DFT results

[DFT (r2SCAN)] Pb3Na6P4S16 (space group R3m): ⟨ħω_LO⟩ = 24 meV
[OFR2] intermetallic Au2ZnGa3 (space group Pn-3m) (remark: doubtful: it includes the strain energy of another functional's geometry): formation energy per atom = -0.21 eV atom⁻¹
[r²SCAN+rVV10] La3AlS6 (lanthanum aluminum sulfide) (space group Cmc21): nearest-neighbour bond length d(Al–S) = 2.25 Å, nearest-neighbour bond length d(La–S) = 2.79 Å
[PET-OMat-S (machine-learned potential)] intermetallic Mo7Ir (space group I4/mmm): frequency of the lowest Γ-point optical mode (negative values denote imaginary frequencies) = 56.83 cm⁻¹
[PBEsol+D3(BJ)] Mg2Be2STe3 (space group Pmm2): electron effective mass m* = 0.27 mₑ
[DFT (r2SCAN)] Sr2Ba3Si2N6 (space group C2/c): 1D u_rms(Ba) at 298 K = 0.099 Å, 1D u_rms(Sr) at 298 K = 0.090 Å, 1D u_rms(Si) at 298 K = 0.073 Å, 1D u_rms(N) at 298 K = 0.095 Å
[DFT (r2SCAN)] La2Pd2Pt2AgGa3 (space group I212121): theoretical VBM–CBM gap = 0.00 eV
[DFT (PBEsol)] Mg3CdO4 (magnesium cadmium oxide) (space group P3m1): frequency of the lowest Γ-point optical mode (negative values denote imaginary frequencies) = 59.86 cm⁻¹
[DFT (r2SCAN)] CuAuGa2O4 (copper gold gallium oxide) (space group P-6m2): refractive index for light polarized perpendicular to the c axis = 2.677, refractive index for light polarized along the c axis = 2.257
[PET-MAD-S 1.6+D3(BJ) (machine-learned potential)] Ga3P2Sb (space group P-4m2), at the lattice parameters of Al3P2Sb: frequency of the lowest Γ-point optical mode (negative values denote imaginary frequencies) = 49.27 cm⁻¹
[r²SCAN+rVV10] glassy Si0.45Y0.35B0.2O1.72 (remark: a learned potential made the glass): harmonic heat capacity at 500 K = 0.749 kJ/(kg K), harmonic heat capacity at 600 K = 0.792 kJ/(kg K)
[r²SCAN+rVV10] K3Mg2CdCl9 (space group P-3m1): main component Vzz of the EFG tensor at Mg = 0.026 ×10²¹ V/m², EFG asymmetry parameter η at the Mg site = 0.00, magnitude of CQ(Mg) = 0.125 MHz, highest Mg NQR frequency = 0.038 MHz, main component Vzz of the EFG tensor at Cd = -0.41 ×10²¹ V/m², EFG asymmetry parameter η at the Cd site = 0.00
[AM05] intermetallic RhNi3 (space group I4/mmm): theoretical VBM–CBM gap = 0.00 eV
[DFT (r2SCAN)] LaSc2S4 (space group Cmcm): line resistivity at 8 nm linewidth and 300 K (square cross-section, r2SCAN with any spin-orbit coupling correction) = 57.7 micro-ohm cm, τ_Drude (300 K, r2SCAN, SOC-corrected where applicable) = 11.0 fs, phonon-limited resistivity at 77 K from the Ziman formula (r2SCAN, including any spin-orbit correction) = 10.77 micro-ohm cm, unscreened free-carrier plasma energy (r2SCAN meta-GGA, any SOC correction included) = 2.33 eV, temperature coefficient of the phonon-limited resistivity at room temperature (r2SCAN, with any spin-orbit correction) = 0.376 % per K, resistivity anisotropy ρ_max/ρ_min = 3.93
[r²SCAN+rVV10] 1L Bi2Te3 in contact with TaN(110) (remark: the sheet didn't stay whole): work per unit area to rigidly separate the interface = 2.69 J/m2, monolayer–substrate separation = 2.45 Å, contact work function = 4.35 eV, change in vacuum level upon adsorption of the 2D material = 0.267 eV
[r²SCAN+rVV10] glassy Se0.38Sb0.22Ge0.21As0.19 (remark: a learned potential made the glass; this method failed its lab check; its conductivities tend to be low): kAF (T = 300 K) = 0.160 W/m-K, thermal diffusivity at room temperature = 0.116 mm²/s
[r²SCAN+rVV10] wulfenite (lead molybdate): compression modulus = 80 GPa; vs observed: bulk modulus 64 GPa (scheelite, 298 K, isothermal, K' fixed at 4, high-pressure X-ray diffraction)
[DFT (r2SCAN)] Li3TaO4 (lithium orthotantalate) (space group C2/m), under biaxial strain of +1% in the (001) plane: V/N = 9.5 Å^3/atom; vs observed: unstrained Li3TaO4 (C2/c): volume 9.43 Å³/atom (293 K, diffraction)
[DFT (PBEsol)] Cu2SiSe3 (space group Imm2): DOS within ~0.2 eV of EF = 0.106 states/eV per atom, Voigt–Reuss–Hill shear modulus = 30.08 GPa, aggregate Young's modulus Y (VRH) = 79.66 GPa, Poisson's ratio from the Hill-averaged bulk and shear moduli = 0.324, aggregate compressional wave velocity VP = 4.653 km s⁻¹, shear sound speed (polycrystalline) = 2.373 km s⁻¹
[DFT (r2SCAN)] Ca3Zn3Al (space group C2/m): unscreened Drude plasma frequency ħω_p = 3.57 eV, minimum principal-axis bare plasma energy ħω_p,min = 2.76 eV, lowest plasmon energy = 11.12 eV, plasmonic FOM (−Re ε/Im ε) at 633 nm = 0.91, solar absorptance of an opaque sample = 31 %, luminous transmittance of a 10 nm thick film = 37 %
[DFT-LDA] intermetallic Ni6CuAu (space group P2/c), 2/2 SL (remark: doubtful: differences from other cells or methods may come from unequal k-meshes, smearings or other settings): highest spin moment of any atom = 0.528 μB
[hybrid DFT (HSE06)] Al2BP3 (space group P3m1), +3% uniaxial strain along [0001]: theoretical VBM–CBM gap = 1.62 eV
[DFT (r2SCAN)] CaSiP2O8 (space group P-3): in-plane (ab) hole effective mass = 3.3 mₑ, hole effective mass along the c axis = 2.1 mₑ
[r²SCAN+rVV10 with HSE06 band edges] 1L GeSe in contact with Re(0001) (remark: the sheet didn't stay whole; this method failed a lab check: a barrier's change between two contacts, against spectra): Schottky barrier to the conduction band = 0.901 eV, Schottky barrier to the valence band = 0.969 eV